{"compound": "Ca₅MgTe₅S", "space_group": "Cm", "system": "(100)-plane biaxial strain: -1.5%", "method": "DFT-r2SCAN", "remark": "doubtful", "mean electron mass [m_e]": 0.38}
{"compound": "BaCaPb", "space_group": "P4/nmm", "method": "N12", "energy of formation [eV/atom]": -0.42}
{"compound": "Sr₄Ir₄CdInSi₂", "space_group": "I4mm", "method": "DFT-PBEsol", "density of states within about 0.4 eV of the Fermi level [states/eV per atom]": 0.413, "shear modulus (Hill average) [GPa]": 35.10, "Young's modulus (Hill average) [GPa]": 85.94, "highest zone-centre vibration of the computed cell [cm⁻¹]": 382.2, "energy of mixing from Sr2Ir2InSi and Sr2Ir2CdSi in the P4mm structure [meV/atom]": -0.304, "Poisson's ratio (Hill average)": 0.224}
{"compound": "SO₃", "space_group": "P2₁/c", "measured": "a = 6.2, b = 4.06, c = 9.31 Å (X-ray diffraction, on the paper's own axes)", "method": "r2SCAN+D3(BJ)", "remark": "doubtful", "lattice constant a [Å]": 6.101, "lattice constant c [Å]": 8.943}
{"compound": "KCu(CO₃)F", "space_group": "Pmc2₁", "method": "r2SCAN and HSE06", "remark": "signs depend on the cell's orientation", "piezoelectric strain coefficient (d15) [pC/N]": -2.1, "piezoelectric strain coefficient (d24) [pC/N]": 10.7, "piezoelectric strain coefficient (d31) [pC/N]": -2.2, "piezoelectric strain coefficient (d32) [pC/N]": 10.0, "piezoelectric strain coefficient (d33) [pC/N]": -3.7}
{"compound": "HgGeS", "space_group": "P3m1", "method": "DFT-r2SCAN", "onset of strong absorption (10 per μm) [eV]": 1.650, "reflectance at 589 nm [%]": 39.26, "refractive index at 589 nm": 3.564, "extinction coefficient at 589 nm": 1.625, "refractive index at 193 nm": 1.516, "extinction coefficient at 193 nm": 2.275}
{"compound": "WCo₃Ni₄", "space_group": "I4/mmm", "system": "Fe_Co (next to 4 Co and 8 Ni), sublattice concentration 1/12", "method": "DFT-r2SCAN", "lattice constant a [Å]": 3.490, "lattice constant c [Å]": 14.73, "mean distance from the doped site to its 12 nearest neighbours [Å]": 2.517, "change in volume per atom [%]": 0.294}
{"compound": "MnPd3O6", "space_group": "Cmmm", "method": "PBEsol+U", "electronic permittivity": 17.7, "ionic permittivity": 5.19, "refractive index": 4.21, "birefringence": 0.437, "reflectance below the gap": 0.379, "electronic polarisability [Å³ per formula unit]": 22.4}
{"compound": "Cd₇ZnTe₈", "space_group": "F4̄3m", "system": "Te_Cd, lattice site 4a (0 0 0), growth environment most favourable for its incorporation", "method": "r2SCAN+rVV10 with HSE06 band edges", "remark": "further charges may be stable", "formation energy with Fermi level at valence band top (charge +2) [eV]": 0.78, "formation energy with Fermi level at valence band top (charge +1) [eV]": 0.94, "formation energy with Fermi level at valence band top (charge 0) [eV]": 1.51}
{"compound": "Tl5Cu4Sc10Se4S16", "space_group": "P2/m", "method": "r2SCAN+rVV10", "energy of formation [eV/atom]": -1.53}
{"compound": "Ag₂AuAl", "space_group": "I4/mmm", "method": "DFT-r2SCAN", "nearest neighbours (Ag–Ag) [Å]": 2.77, "nearest neighbours (Au–Al) [Å]": 2.77}
{"compound": "PdCrGeO₆", "space_group": "P4₂nm", "method": "DFT-r2SCAN", "largest spin moment within a sphere [μB]": 1.68, "best other order less best altermagnet [meV per magnetic atom]": -8.6}
{"compound": "CsCo(SeO₄)₂", "space_group": "P1̄", "method": "r2SCAN+U", "electrons per atom (filled shells, Cs 5p)": 6.0, "band centre from the valence band top (filled shells, Cs 5p) [eV]": -5.23, "electrons per atom (filled shells, Co 3d)": 6.7, "band centre from the valence band top (filled shells, Co 3d) [eV]": -4.61, "electrons per atom (filled shells, Se 4p)": 1.4, "band centre from the valence band top (filled shells, Se 4p) [eV]": -5.23}
{"compound": "RbCrN₂", "space_group": "Fd3̄m", "system": "spin-orbit: if heavy", "method": "r2SCAN with the coupling to phonons", "Sommerfeld coefficient γ in r2SCAN, with any correction for spin-orbit coupling [mJ/(mol K²)]": 5.82}
{"compound": "FeVO₄", "space_group": "Pc", "measured": "FeVO4 (Cmcm): volume 11.86 Å³/atom (diffraction)", "method": "r2SCAN+U", "volume [Å³/atom]": 10.5}
{"compound": "Ca₃Ag₂F₈", "space_group": "P2/m", "system": "(100) facet, t_film = 13.3 Å", "method": "vdW-DF3-opt1", "surface electron affinity [eV]": 3.97}